Q: What does HSE give for the H–F complex (H_i–F_O) in cubic Sc2O3 (space group Ia-3, No. 206)?
A: The total magnetisation (charge state +2) is 0 Bohr magnetons, the total magnetisation (charge state 0) is 0 Bohr magnetons, the total magnetisation (charge state -1) is 1 Bohr magnetons and the total magnetisation (charge state -2) is 0 Bohr magnetons.

Task: estimate the r2SCAN+rVV10 result for MgZnSe2 (space group Pmn21).
Answer: mean on-site force constant Φii of Mg 105 N/m, mean on-site force constant Φii of Zn 95 N/m and mean on-site force constant Φii of Se 126 N/m

Q: What does r²SCAN give for TaNb4W3 (space group Pmna)?
A: The Fermi-level DOS including spin-orbit effects is 0.91 per eV per atom and the cohesive energy per atom with spin-orbit coupling (SOC) is 6.99 eV per atom.

Task: estimate the r²SCAN result for Hf2CaP3 (space group P-3m1, No. 164) (remark: metallic, and in good metals electrons carry most of the heat).
Answer: bulk modulus divided by modulus of rigidity 1.44, longitudinal speed of sound 5.45 km s⁻¹, transverse acoustic velocity 3.28 km s⁻¹, average speed of sound 3.62 km s⁻¹, Debye characteristic temperature 399 K and κL,min 0.91 W/m-K

Task: estimate the r2SCAN with HSE06 band edges result for a Te vacancy defect in Sc2TeO6 (space group P42/mnm, No. 136) (in the growth environment that most promotes this defect).
Answer: energy of formation for net charge -3 with the electron chemical potential at the VBM 16.39 eV, energy of formation for net charge -4 with the electron chemical potential at the VBM 18.54 eV and energy of formation for net charge -6 with the electron chemical potential at the VBM 24.92 eV

Q: What does r2SCAN+rVV10 give for Sn2TlBr5 (space group I4/mcm, No. 140)?
A: The distance to the convex hull is 0.0 meV atom⁻¹, the cohesive energy is 2.97 eV per atom, the mass per unit volume is 5.71 g/cm3 and the DFT+SOC formation energy is -0.853 eV per atom.

Task: estimate the r²SCAN result for ReMo5CuCa17O36 (space group P1, No. 1).
Answer: r2SCAN high-frequency relative permittivity 4.34

Q: What does r²SCAN give for the Pt/CdZnTe2(110) contact?
A: The interfacial energy per unit area (γ_int) is 0.40 J/m2.

Q: What does r²SCAN give for Co5CaAs3 (space group Cmcm, No. 63)?
A: The number of electrons in occupied 3d states per Co atom is 7.9, the DOS-weighted average of E − EF over occupied Co 3d states is -1.99 eV, the number of electrons in occupied 4s states per As atom is 1.6, the DOS-weighted average of E − EF over occupied As 4s states is -12.42 eV, the number of electrons in occupied 4p states per As atom is 3.9 and the DOS-weighted average of E − EF over occupied As 4p states is -4.75 eV.

Q: What does vdW-DF-cx give for In substituting for Cd (site 4 of 4) in ZnCd2S2Te (space group P3m1, No. 156) (dopant: In, 25%)?
A: The computed gap between the highest occupied and lowest unoccupied levels is 0.000 eV.

Task: estimate the optB88-vdW result for InCa2 (space group Pnma, No. 62) (under biaxial strain of -1% in the (001) plane).
Answer: volume per atom 31.0 Å3/atom
In experiments on unstrained InCa2 (Pnma), the volume is 32.53 Å³/atom (diffraction).

Task: estimate the r2SCAN+rVV10 result for Bi8Te9 (space group R-3m, No. 166).
Answer: u_rms of Bi along c at 298 K 0.137 Å, root-mean-square displacement of bismuth perpendicular to the c axis at 298 K 0.114 Å, u_rms of Te along c at 298 K 0.116 Å and root-mean-square displacement of tellurium perpendicular to the c axis at 298 K 0.104 Å